Simulation summary

Formula	Space group	System	Theory	Remark	Result	experiment
wurtz-stannite Cu2FeSiS4	-	-	r2SCAN and HSE06	signs depend on the cell's orientation	piezoelectric stress coefficient e15 0.01 C m⁻²; piezoelectric stress coefficient e24 -0.07 C m⁻²; piezoelectric stress coefficient e31 -0.16 C m⁻²; piezoelectric stress coefficient e32 -0.10 C m⁻²; piezoelectric stress coefficient e33 0.23 C m⁻²	-
TaSn2/Si (111) interface	-	-	r2SCAN with HSE06 band edges	this method failed its lab check	n-SBH 0.59 eV; p-SBH 0.53 eV	-
sudovikovite (platinum diselenide)	-	conduction electrons	r2SCAN + SOC	The undoped crystal's own electrons and holes change the coefficient by 10 μV/K or more up to 10²⁰ per cm³ at 300 K, up to 10²⁰ at 600 K and up to 10²¹ at 900 K, and the second set's often at heavier doping and lower temperature too. Those values hang on the overlap, and on giving electrons and holes the same relaxation time. r2SCAN can close a real gap. HSE06 gives these bands no gap	thermoelectric power (TEP) at 600 K with doping of 1e+18 per cubic centimetre -83 μV K⁻¹; thermoelectric power (TEP) at 600 K with doping of 1e+19 per cubic centimetre -87 μV K⁻¹; thermoelectric power (TEP) at 600 K with doping of 1e+20 per cubic centimetre -114 μV K⁻¹; thermoelectric power (TEP) at 600 K with doping of 1e+21 per cubic centimetre -127 μV K⁻¹	-
claudetite (As2O3)	P21/c	-	HSE06+D3	-	formation enthalpy -1.2 eV atom⁻¹	formation enthalpy -312.8 kcal/mol for As4O6 (monoclinic, 298 K)
Ca3Zn3Te2O12	Ia-3d	-	r2SCAN	-	average phonon frequency of the Ca atoms 212 cm⁻¹; average phonon frequency of the Zn atoms 199 cm⁻¹; average phonon frequency of the Te atoms 260 cm⁻¹; average phonon frequency of the O atoms 453 cm⁻¹	-
diamond-cubic germanium	Fd-3m	-	vdW-DF2	-	elastic stiffness constant C33 76.8 GPa; elastic stiffness constant C44 41.3 GPa; elastic stiffness constant C66 41.3 GPa	C44 67.1 GPa (at room temperature, by ultrasonic waves, on a single crystal)
InRhVO6	P-1	-	r2SCAN	-	crystallographic density D_x 6.21 g/cc; energy relative to the most stable decomposition products 65 meV/atom; energy of cohesion 5.06 eV atom⁻¹; electronic DOS g(E_F) 0.13 per eV per atom	-
ScZnAl	P-6m2	-	r2SCAN	-	L* 74; colour parameter a* 2; b* 9; C*_ab 9	-
MnZr2TaO8	C2/m	at 300 K	r2SCAN+U	-	size of cubic forces relative to harmonic forces in per cent for classical thermal motion 15; percentage contribution of four-phonon processes to the scattering of heat-carrying phonons 10; wave-like tunneling share of κ_L in percent 7	-
LiZn2InO4	I-42m	-	PBEsol	-	min. optical phonon freq. at Γ (imag. as negative) 118.3 cm⁻¹	-
Ti4NiIr	P4/mmm	-	r2SCAN	-	plasma frequency 3.93 eV; RMS Fermi velocity 3.92 ×10⁵ m/s; ρ_0 × λ 12.8 ×10⁻¹⁶ Ω m²; lowest Drude plasma frequency 2.72 eV; maximum plasma energy ħω_p 4.41 eV; ρ × λ (best axis) 10.3 ×10⁻¹⁶ Ω m²	-
HgZnTe2	I-42d	-	HSE06	-	calculated E_g^dir 0.97 eV	-
ordered Mg0.5Hg0.5Te	P3m1	-	SCAN	doubtful: it includes the strain energy of another functional's geometry	formation enthalpy -0.6 eV atom⁻¹	-
ordered Cs2.5Li0.5As	P63/mmc	-	HSE06	-	calculated E_g^dir 1.15 eV; calculated fundamental gap including spin–orbit effects 0.68 eV	-
half-Heusler LiAlSi	-	-	HSE06 + SOC	-	intrinsic Seebeck coefficient at 300 K with DOS scattering -265 μV K⁻¹; intrinsic Seebeck coefficient at 600 K with DOS scattering -154 μV K⁻¹; intrinsic Seebeck coefficient at 900 K with DOS scattering -101 μV K⁻¹	-
LiH2As3O9	P21/c	-	r2SCAN shifted to the HSE06 gap	-	long-wavelength limit of the optical refractive index n_∞ 1.65; ε_inf 2.73; index of refraction at 589 nm 1.67; Δn (long-wavelength limit) 0.014; optical birefringence at 589 nm 0.016; Abbe coefficient 52	-
ordered Hf0.5Ti2.5In2	P4/mmm	-	r2SCAN	-	logarithmic volume derivative of the magnetic moment 2.27; bulk modulus of elasticity 101 GPa	-
LiMn(SO4)(OH)	P21/c	-	r2SCAN+U	-	shear modulus μ 28.4 GPa; Young's modulus of elasticity 71.7 GPa; Poisson's ratio (μ) 0.26; crystallographic density D_x 3.04 g/cc; bulk modulus of elasticity 44.8 GPa; A^U 0.86	-
Y5Sc4Ir4	I4/m	-	r2SCAN	metallic, and in good metals electrons carry most of the heat	B/G 5.19; P-wave velocity V_P 3.75 km s⁻¹; shear sound velocity 1.47 km s⁻¹; average sound velocity 1.67 km s⁻¹; T_D 175 K; theoretical minimum κ_L 0.46 W/(m·K)	-
BaSrAg2S2F2	P4mm	-	r2SCAN	-	electron density-of-states effective mass 0.41 m_e; electron effective density of states (Nc) at 300 K 6.6e+18 cm^-3; energy separation between the two lowest conduction bands 1.53 eV; hole mass 1.2 m_e; hole DOS effective mass 3.5 m_e; effective density of states in the valence band at 300 K 1.6e+20 cm^-3	-
Zr7Co2Rh2	Imm2	-	r2SCAN	-	D(E_F) 0.81 per eV per atom	-
Mg3Ag2Ga	P4/mmm	-	r2SCAN	-	shortest Mg–Ag bond length 2.87 angstrom; shortest Mg–Ga bond length 2.88 angstrom	-
Xe	P63/mmc	-1.2% biaxial strain in the (0001) plane	HSE06+D3	-	length of lattice vector a 4.621 angstrom; c lattice constant 7.672 angstrom; crystallographic density D_x 3.073 g/cc; average nearest-neighbour interatomic distance 4.621 angstrom; shortest Xe–neighbor distance in the first coordination shell 4.621 angstrom; longest Xe bond length in the first coordination shell 4.672 angstrom	Xe (P63/mmc): a = 4.34 Å (film, 26 K); unstrained Xe (solid, Fm-3m): density 3.64 g/cm³ (130 K)
Bi(HSeO3)(SeO3)	Cmc21	-	r2SCAN+rVV10	-	in-plane effective electron mass m*_e,∥ 1.4 m_e; electron density-of-states effective mass 1.9 m_e; electron effective density of states (Nc) at 300 K 6.7e+19 cm^-3; energy separation between the two lowest conduction bands 0.00 eV; hole mass 2.3 m_e; in-plane hole effective mass 1.9 m_e	-
RaYbF5	C2/c	-	r2SCAN	-	electron density-of-states effective mass 30 m_e; electron effective density of states (Nc) at 300 K 4.2e+21 cm^-3; energy separation to the next conduction band of the same spin 0.00 eV; hole DOS effective mass 38 m_e; effective density of states in the valence band at 300 K 5.9e+21 cm^-3; energy separation to the next valence band of the same spin 0.00 eV	-
Ti2ZnCdMg4	P4/mmm	1 + 1 superlattice	SevenNet-0 (machine-learned potential)	not the ground state	volume per atom 19 Å³/atom	-
NbMn3Pt12	P4/mmm	-	r2SCAN	-	logarithmic volume derivative of the magnetic moment 0.43; bulk modulus of elasticity 235 GPa	-
EuMn(CO3)2	R-3	-	r2SCAN+U	-	electric field gradient V_zz at Eu -6.68 ×10²¹ V/m²; EFG asymmetry (Eu) 0.00; abs(C_Q) for Eu 146 MHz; highest zero-field quadrupole resonance frequency of the Eu nuclei 43.8 MHz; electric field gradient V_zz at Mn -0.54 ×10²¹ V/m²; EFG asymmetry (Mn) 0.00	-
Ag2SiO3 (silver metasilicate)	P212121	-	GW (G0W0 from r2SCAN)	-	calculated VBM–CBM gap 2.3 eV	-
Y6InSe3S2	C2/m	-	r2SCAN	-	second-order elastic constant C11 165 GPa; second-order elastic constant C12 26.8 GPa; second-order elastic constant C13 30.7 GPa; second-order elastic constant C22 128 GPa; second-order elastic constant C23 78.3 GPa; second-order elastic constant C33 126 GPa	-
ScTa2Ru3	P4/mmm	-	r2SCAN	-	plasma frequency 3.83 eV; RMS Fermi velocity 4.68 ×10⁵ m/s; ρ_0 × λ 17.0 ×10⁻¹⁶ Ω m²; lowest Drude plasma frequency 2.29 eV; maximum plasma energy ħω_p 4.40 eV; ρ × λ (best axis) 13.0 ×10⁻¹⁶ Ω m²	-
YbMgGa4	P-6m2	-	r2SCAN + SOC	The undoped crystal's own electrons and holes change the coefficient by 10 μV/K or more up to 10²¹ per cm³ at 300 K, up to 10²¹ at 600 K and up to 10²¹ at 900 K, and the second set's often at heavier doping and lower temperature too. Those values, of which some even have their sign reversed, hang on the overlap, and on giving electrons and holes the same relaxation time. r2SCAN can close a real gap. HSE06 gives these bands no gap	thermoelectric power of the undoped crystal at 300 K -32 μV K⁻¹; thermoelectric power of the undoped crystal at 600 K -54 μV K⁻¹; thermoelectric power of the undoped crystal at 900 K -64 μV K⁻¹	-